r2SCAN+rVV10 run on orthorhombic In(SeO3)Cl (Pbca) finished: vibrational entropy (50 K) = 15.6 J/(mol K), vibrational entropy (100 K) = 48.0 J/(mol K), vibrational entropy (200 K) = 105.0 J/(mol K), vibrational entropy (298 K) = 149.4 J/(mol K), vibrational entropy (600 K) = 241.2 J/(mol K), vibrational entropy (1000 K) = 314.4 J/(mol K)
r2SCAN+U run on monoclinic MnV2O6 finished: vibrational entropy (50 K) = 8.1 J/(mol K), vibrational entropy (100 K) = 37.8 J/(mol K), vibrational entropy (200 K) = 106.2 J/(mol K), vibrational entropy (298 K) = 164.7 J/(mol K), vibrational entropy (600 K) = 295.2 J/(mol K), vibrational entropy (1000 K) = 403.2 J/(mol K); vs experiment: standard entropy = 198.7 J/(mol K) (298 K)
r2SCAN+U run on monoclinic Ti2VO5 (C2/c) finished: vibrational entropy (50 K) = 4.0 J/(mol K), vibrational entropy (100 K) = 22.4 J/(mol K), vibrational entropy (200 K) = 76.8 J/(mol K), vibrational entropy (298 K) = 129.6 J/(mol K), vibrational entropy (600 K) = 248.8 J/(mol K), vibrational entropy (1000 K) = 345.6 J/(mol K)
r2SCAN+rVV10 run on rhombohedral K2BiInI6 (R3) finished: vibrational entropy (50 K) = 173 J/(mol K), vibrational entropy (100 K) = 317 J/(mol K), vibrational entropy (200 K) = 481 J/(mol K), vibrational entropy (298 K) = 579 J/(mol K), vibrational entropy (600 K) = 753 J/(mol K), vibrational entropy (1000 K) = 880 J/(mol K)
DFT (r2SCAN) run on orthorhombic V4Fe2Si5 (Ibam) finished: vibrational entropy (50 K) = 7 J/(mol K), vibrational entropy (100 K) = 45 J/(mol K), vibrational entropy (200 K) = 147 J/(mol K), vibrational entropy (298 K) = 233 J/(mol K), vibrational entropy (600 K) = 409 J/(mol K), vibrational entropy (1000 K) = 546 J/(mol K)
DFT (r2SCAN) run on Ba2InO3Br (P4/nmm) finished: vibrational entropy (50 K) = 30.1 J/(mol K), vibrational entropy (100 K) = 84.7 J/(mol K), vibrational entropy (200 K) = 170.8 J/(mol K), vibrational entropy (298 K) = 230.3 J/(mol K), vibrational entropy (600 K) = 345.1 J/(mol K), vibrational entropy (1000 K) = 432.6 J/(mol K)
DFT (r2SCAN) run on α-MnS (Fm-3m) finished: vibrational entropy (50 K) = 5.4 J/(mol K), vibrational entropy (100 K) = 20.2 J/(mol K), vibrational entropy (200 K) = 46.4 J/(mol K), vibrational entropy (298 K) = 64.4 J/(mol K), vibrational entropy (600 K) = 98.0 J/(mol K), vibrational entropy (1000 K) = 123.4 J/(mol K); vs experiment: standard entropy = 78.2 J/(mol K) (green, 298 K)
DFT (r2SCAN) run on orthorhombic LiZn(CO3)(OH) (Pmn21) finished: vibrational entropy (50 K) = 11.2 J/(mol K), vibrational entropy (100 K) = 36.0 J/(mol K), vibrational entropy (200 K) = 85.6 J/(mol K), vibrational entropy (298 K) = 128.0 J/(mol K), vibrational entropy (600 K) = 226.4 J/(mol K), vibrational entropy (1000 K) = 313.6 J/(mol K)
DFT (r2SCAN) run on ZrCuSiAs-type LaMnAsO (P4/nmm) finished: vibrational entropy (50 K) = 11.2 J/(mol K), vibrational entropy (100 K) = 38.8 J/(mol K), vibrational entropy (200 K) = 86.8 J/(mol K), vibrational entropy (298 K) = 121.2 J/(mol K), vibrational entropy (600 K) = 187.2 J/(mol K), vibrational entropy (1000 K) = 237.2 J/(mol K)
DFT (r2SCAN) run on VSbO4 (P21/c) finished: vibrational entropy (50 K) = 3.0 J/(mol K), vibrational entropy (100 K) = 16.2 J/(mol K), vibrational entropy (200 K) = 55.2 J/(mol K), vibrational entropy (298 K) = 93.0 J/(mol K), vibrational entropy (600 K) = 180.6 J/(mol K), vibrational entropy (1000 K) = 252.6 J/(mol K)
r2SCAN+U run on triclinic Ba2Fe(BO3)2 (P-1) finished: vibrational entropy (50 K) = 21 J/(mol K), vibrational entropy (100 K) = 70 J/(mol K), vibrational entropy (200 K) = 161 J/(mol K), vibrational entropy (298 K) = 231 J/(mol K), vibrational entropy (600 K) = 383 J/(mol K), vibrational entropy (1000 K) = 512 J/(mol K)
DFT (r2SCAN) run on Mn (I-43m) finished: vibrational entropy (50 K) = 2.4 J/(mol K), vibrational entropy (100 K) = 9.7 J/(mol K), vibrational entropy (200 K) = 22.8 J/(mol K), vibrational entropy (298 K) = 31.9 J/(mol K), vibrational entropy (600 K) = 48.7 J/(mol K), vibrational entropy (1000 K) = 61.4 J/(mol K); vs experiment: standard entropy = 32 J/(mol K) (298.15 K, evaluated compilation)
DFT (r2SCAN) run on MgCuAl2 (Cmcm) finished: vibrational entropy (50 K) = 5.6 J/(mol K), vibrational entropy (100 K) = 27.2 J/(mol K), vibrational entropy (200 K) = 73.2 J/(mol K), vibrational entropy (298 K) = 107.6 J/(mol K), vibrational entropy (600 K) = 174.0 J/(mol K), vibrational entropy (1000 K) = 224.0 J/(mol K)
DFT (r2SCAN) run on Ruddlesden-Popper SrSm2Al2O7 finished: vibrational entropy (50 K) = 13 J/(mol K), vibrational entropy (100 K) = 54 J/(mol K), vibrational entropy (200 K) = 145 J/(mol K), vibrational entropy (298 K) = 227 J/(mol K), vibrational entropy (600 K) = 406 J/(mol K), vibrational entropy (1000 K) = 551 J/(mol K)
DFT (r2SCAN) run on cubic AgCr2Se4 (Fd-3m) finished: vibrational entropy (50 K) = 29.4 J/(mol K), vibrational entropy (100 K) = 87.5 J/(mol K), vibrational entropy (200 K) = 182.7 J/(mol K), vibrational entropy (298 K) = 247.1 J/(mol K), vibrational entropy (600 K) = 365.4 J/(mol K), vibrational entropy (1000 K) = 454.3 J/(mol K)
r2SCAN+U run on rhombohedral Mg2NbMoO6 (R3) finished: vibrational entropy (50 K) = 5 J/(mol K), vibrational entropy (100 K) = 29 J/(mol K), vibrational entropy (200 K) = 100 J/(mol K), vibrational entropy (298 K) = 167 J/(mol K), vibrational entropy (600 K) = 316 J/(mol K), vibrational entropy (1000 K) = 437 J/(mol K)